Computed values

gittinsite (CaO7Si2Zr) / HSE06 / net magnetization: 0.00 μ_B/atom
BPS2Se2 in C2 / r²SCAN+rVV10 / ΔEf: -0.22 eV/atom
Al3AsSb2 in P3m1, +3% uniaxial strain along [0001] / PBEsol (remark: without LO-TO splitting) / highest optical phonon frequency at Γ: 341 cm-1
Os3ReTh2 in Cmcm / r2SCAN / total density of states (TDOS) at EF: 0.69 per eV per atom
NdTaO4 in Cmc21 / r2SCAN / static εr: 45.7; vs measured: NdTaO4 (M-type fergusonite, I2/a, C2/c): static permittivity 18.7 (ceramic, 300 K, infrared reflectivity fit)
OP2Si2 in Cmc2_1 / revPBE (remark: doubtful: it includes the strain energy of another functional's geometry) / ΔEf: -0.75 eV/atom
CsNbPo3 in P63/mmc / r²SCAN+rVV10 / ΔEf: -0.53 eV/atom
BiFS2Sr in P4/nmm, 2D form, 2 layers / vdW-DF / E_vac − E_CBM: 4.53 eV
double perovskite BaMn2NdO6 / PBE / shear modulus: 96 GPa / elastic modulus: 242 GPa
Au2KP in P4/nmm / r²SCAN+rVV10 / density: 7.85 g/cm³ / E_hull (compound itself excluded from the hull): -16 meV/atom / E_coh per atom: 3.43 eV/atom
NNi3Sn in Pm-3m / r2SCAN / net magnetization: 0.00 μ_B/atom
AlGa2Nb in I-4m2 / phonons alone in PBEsol, at 300 K / electron MFP at room temperature: 34.4 nm
IrTeBr in P3m1, no spin / PBE / calculated smallest direct band-gap energy Eg,dir: 1.58 eV
BGaP2 in P-4m2 / PBEsol / lowest Γ-point phonon frequency excluding acoustic modes (imaginary reported as negative): 161.9 cm-1 / κl,avg (300 K): 78.54 W/(m K) / κ_lat ⊥ c at room temperature: 87.75 W/(m K) / c-axis κ_lat at room temperature: 60.12 W/(m K) / mean phonon thermal conductivity κph at room temperature, excluding phonon-isotope scattering: 85.94 W/(m K)
delafossite copper indium oxide in R-3m / r2SCAN / calculated smallest direct band-gap energy Eg,dir: 1.17 eV
In2S2Se in P-3m1, on the lattice of Sc2S2Se / HSE03 / calculated band gap Eg: 0.00 eV